[r²SCAN] Fe2MnSi (Fm-3m): magnetic moment = 0.00 μB/atom [measured: saturation moment per atom 0.55 μB (polycrystal, 3 K, vibrating sample magnetometry)]
[r²SCAN] BaMn2As2 (I4/mmm): largest atomic moment = 3.94 μB, magnetisation = 0.00 T, lead of parallel spins over the best other order = -441 meV per magnetic atom [measured: ordered moment 3.88 μB (tetragonal ThCr2Si2-type, for Mn, 10 K, neutron powder diffraction)]
[r²SCAN] Ca-Hg-Zn compound Ca2HgZn2 (I4/mmm): formation energy = -0.22 eV/atom
[HSEsol] Tl2HgSnS4 (I-42m): magnetic moment = 0.00 μB/atom
[r²SCAN] La-Mg-Cu compound LaMgCu2 (P6_3/mmc): volume = 20.9 Å³/atom
[r2SCAN+rVV10] Rb4I3Br (Pm-3m): volume = 46.8 Å³/atom
[r²SCAN] sodium hafnium sulfide NaHf2S4 (P2/m): width of the clear window above the lowest plasmon = 1.13 eV, width of the hyperbolic range of photon energy = 1.01 eV, chroma C* = 20, lightness L* = 49, redness a* = 2, yellowness b* = -20
[r²SCAN] La2BeO4 (P21/c): density = 6.53 g/cm³, energy above competing phases = 16 meV/atom, cohesive energy = 6.75 eV/atom
[r2SCAN+rVV10] radium zirconium sulfide RaZrS3 (Pm-3m): density = 5.36 g/cm³, energy above competing phases = 6 meV/atom, cohesive energy = 5.50 eV/atom
[rVV10] C11b Cr2Al (I4/mmm) (remark: doubtful: it includes the strain energy of another functional's geometry): formation energy = -0.12 eV/atom [measured: formation enthalpy -32.7 kJ/mol (C11)]
[PBEsol] KNa(N3)2 (P4/mcc): static dielectric constant = 8.1
[r²SCAN] CuPt-ordered In2SbAs: shear modulus = 25 GPa, Young's modulus = 63 GPa